First-principles data

DFT-HSE06 gives 2H-tungsten ditelluride a calculated direct gap E_g^dir of 1.36 eV, a calculated band gap including spin-orbit coupling of 0.97 eV and a calculated smallest same-k valence-to-conduction gap with SOC of 1.05 eV. In experiments on WTe2 (Pmn21), the band gap is 0.07 eV (nanostructure, 1 layer, micro-focus laser ARPES at 30-40 K). r²SCAN+rVV10 predicts that GaTeS3 (space group P21/c) (at 300 K) has a κ_L along a in a single 100 nm grain of 0.54 W/m-K, a phonon thermal conductivity in the b direction inside one 100 nm grain of 0.80 W/m-K and a lattice thermal conductivity κ_L of an individual 100 nm crystallite along the c axis of 1.0 W/m-K. DFT-HSE06 gives C24H24Cu2N6O12 (space group P-1) a calculated direct gap E_g^dir of 3.93 eV. DFT-r2SCAN predicts that Ba₂ZnIn₃ (space group Cm) has an unscreened plasma frequency of 2.92 eV, an rms Fermi velocity ⟨v_F²⟩^(1/2) of 4.84 ×10⁵ m/s, a resistivity–mean free path product (ρλ) of 29.7 ×10⁻¹⁶ Ω m², a smallest principal plasma frequency of 2.67 eV, a Drude plasma energy (maximum over directions) of 3.29 eV and an electrical resistivity times electron mean free path (ρ·λ) for transport along the best axis of 23.4 ×10⁻¹⁶ Ω m². DFT-r2SCAN predicts that Mg2ZrAu3 (space group P4/mmm) has a Zr-site μ_spin magnitude (incl. SOC) of 0.47 μ_B. DFT-HSE06 predicts that C15 PuNi2 (space group Fd-3m) (remark: doubtful: the cell is unstable against strain in DFT) has an elastic stiffness c11 of 187.4 GPa, an elastic stiffness c12 of 97.94 GPa and an elastic stiffness c44 of -16.24 GPa. DFT-r2SCAN predicts that Al migration by the vacancy mechanism in Pt (space group Fm-3m) (fcc, on Pt's site, paired with a vacancy of Pt) has an E_m (3D) of 1.11 eV, an energy at the top of the highest solute-atom jump of 0.66 eV, a diffusion activation energy of 1.69 eV, a vacancy formation energy E_f of 0.58 eV and a solute-vacancy binding energy (positive = attractive) of 0.00 eV. As measured, Pt (Fm-3m) has an activation energy of diffusion of 193 kJ/mol, or 2 eV (for Al, dilute). DFT-r2SCAN gives RbAuH₃ (space group I4/mmm) a mean atomic volume of 16.3 Å³ per atom. DFT-r2SCAN predicts that CrB-type yttrium monosilicide (absolute temperature 600 K) has a cubic anharmonic force as a percentage of the harmonic force at classical thermal displacements of 22, a percentage contribution of four-phonon processes to the scattering of heat-carrying phonons of 6 and a percentage of κ_lat carried by phonon coherences of 1. r²SCAN+U gives CaMnTi₈(PO₄)₁₂ (space group R-3) a V_zz at the Ca nucleus of -4.89 ×10²¹ V/m², a calcium electric field gradient (EFG) asymmetry parameter of 0.00, a magnitude of C_Q(Ca) of 4.82 MHz, a highest Ca NQR frequency of 1.03 MHz, a V_zz at the Mn nucleus of -4.76 ×10²¹ V/m² and a manganese electric field gradient (EFG) asymmetry parameter of 0.00. r²SCAN shifted to the HSE06 gap predicts that Sr3Cu2Cd2As4 (space group P-3m1) has a calculated excess of the optical onset over the energy gap of 0.06 eV, a photon energy hν at the 10 per micron onset of direct absorption of 2.33 eV, a direct-transition absorption coefficient α(589 nm) of 8.0 per μm and an ideal solar cell efficiency for a 0.5 μm thick absorber with direct absorption only of 24.2 %. r²SCAN+rVV10 predicts that ScB₂(0001) (P6/mmm) with an YIr₂(111) (Fd-3m) overlayer has an ideal work of separation (W_sep) of 5.93 J/m^2, a minimum atom–atom distance between film and substrate of 2.35 Å and a contact potential difference Φ(film) − Φ(substrate) of -1.87 eV.